[HSE06] YZr2Al6 [P6/mmm] (remark: without LO-TO splitting): highest phonon wavenumber at q = 0 (without LO–TO splitting) = 433 cm-1
[PET-OMat-S (machine-learned potential)] wolframite-type InVO₄ [#13], (100) in-plane biaxial strain of +0.75%: strain energy per atom = 0.926 meV/atom, half-trace of the in-plane stress tensor (compression negative) = 1.711 GPa
[optB86b-vdW] C49 ZrSi₂: volume = 16.7 A^3/atom [experimental value: volume 16.71 Å³/atom (diffraction)]
[r2SCAN+rVV10] LaY₃As₄ [#65]: d_NN(Y–As) = 2.90 angstrom, d_NN(La–As) = 3.00 angstrom
[r2SCAN] Ni₁₆CuSn₃GePTeSe [#107] (remark: the magnetic order is undecided): maximum local magnetic moment = 0.21 μ_B, magnetization = 0.02 T, magnitude of the spin polarization at the Fermi level = 2 %, magnetic energy difference ΔE = E_other − E_FM (lowest-energy other order) = 0.0 meV per magnetic atom
[r2SCAN] Ca₂Y [#164]: Ca 3d partial density of states at the Fermi level per eV per Ca atom = 0.72, Y 4d partial density of states at the Fermi level per eV per Y atom = 1.48
[r2SCAN+U] PdVO3 [P-1]: enthalpy of formation = -1.63 eV atom⁻¹
[r2SCAN] MnAu₂Zn₈ [#71]: rigidity modulus = 23.7 GPa, modulus of elasticity = 65.9 GPa, Poisson's ratio = 0.39, calculated density = 9.73 g/cm^3, hydrostatic bulk modulus = 97.7 GPa, universal anisotropy index A^U = 8.3
[r2SCAN+rVV10] CaBi2S4 [Pnma], at 300 K: κ_L along a = 1.1 W/m-K, κ_ph ∥ b = 2.4 W/m-K, phonon thermal conductivity parallel to c = 1.0 W/m-K
[HSE06] FeRh₄ZnSn₂ [#123]: calculated E_gap = 0.00 eV
[r2SCAN] ScNiAs2 [I4/mmm]: plasma energy = 4.01 eV, square root of the mean-square Fermi velocity = 4.99 ×10⁵ m/s, ρλ = 18.3 ×10⁻¹⁶ Ω m², minimum plasma frequency = 1.90 eV, maximum plasma energy ħω_p = 4.73 eV, ρ × λ (best axis) = 13.5 ×10⁻¹⁶ Ω m²
[r2SCAN+U] rutile VO₂: enthalpy of formation = -2.44 eV atom⁻¹ [experimental value: formation enthalpy -713 kJ/mol (tetragonal)]
[HSE06] 2H-WSe₂, substitutional boron impurity at the tungsten site (remark: further charges may be stable): E_ZPL (electron capture, initial charge 0) = 0.90 eV, lattice reorganization energy λ (e⁻ capture, initial q = 0) = 0.11 eV, PL peak position for radiative electron capture by the 0 charge state = 0.80 eV, spectral width of the emission at T = 300 K (e⁻ capture, initial q = 0) = 0.18 eV
[r2SCAN, harmonic] BaS₂ [#15], element: Ba: lowest zone-center optical phonon frequency from r2SCAN (imaginary modes shown as negative) = 68 cm-1, r2SCAN maximum zone-center phonon frequency without the nonanalytic correction = 472 cm-1, r2SCAN frequency of the softest cell-doubling mode (imaginary shown as negative) = 32 cm-1, largest imaginary phonon frequency (r2SCAN, given as negative, 0 if none) = 0 cm-1, highest phonon frequency calculated with r2SCAN = 477 cm-1, mean vibrational frequency from the r²SCAN functional = 163 cm-1 [experimental value: BaS2 (C2/c): highest zone-centre phonon 474 cm⁻¹ (nanostructure, Raman)]
[r2SCAN with HSE06 band edges] Ba₂CaF₆ [#71], substitutional potassium impurity at the barium site (remark: further charges may be stable): E_ZPL (electron capture, initial charge 0) = 7.11 eV, lattice reorganization energy λ (e⁻ capture, initial q = 0) = 2.71 eV, mean phonon energy of the q → q − 1 electron-capture transition with q = 0 = 56 meV, lower bound on the Huang–Rhys factor S for electron capture in charge state 0 = 48.4, classical NMP barrier (e⁻ capture, initial charge state 0) = 1.79 eV, PL peak position for radiative electron capture by the 0 charge state = 4.40 eV
[v2-sregTM] BaRuNiAs₂ [#119]: D(E) averaged from about 0.2 eV below to about 0.2 eV above E_F = 0.836 states/eV per atom